Simulation summary

compound	space group	system	method	remark	result	measured
Rb2IrAgH6	P-3m1	-	r²SCAN	-	volume 16.5 Å³/atom	-
monoclinic HfTaTeSSe₂	Pm, No. 6	ε_biax = +2.4% in the (001) plane	rVV10	-	density of states within about 0.4 eV of the Fermi level 0.520 states/eV per atom; energy relative to the unstrained cell 11.26 meV/atom; mean in-plane stress, positive in tension 2.863 GPa	-
monoclinic RhSnAs	P2₁/c, No. 14	-	r²SCAN	-	calculated band gap with spin-orbit coupling 0.00 eV	-
trigonal MgBeHg₂Te₄	P3m1, No. 156	-	GGA-PBEsol	doubtful	calculated band gap 0.24 eV	-
tetragonal GdNi₂As₂	I4/mmm, No. 139	-	r²SCAN	-	interband ε2 (3 eV) 10; interband ε2 (5 eV) 8.1	-
RbFeSe2	C2/c	-	r2SCAN+rVV10	-	formation energy -0.93 eV/atom	-
cadmium selenochromite spinel	-	-	AM05	-	bulk modulus 72 GPa	bulk modulus = 81 GPa (powder, 300 K, synchrotron XRD in helium)
hexagonal RhInGa	P6̄2m, No. 189	-	r²SCAN	-	quadrupole coupling size (Ga) 21.1 MHz; highest NQR line (Ga) 10.5 MHz	-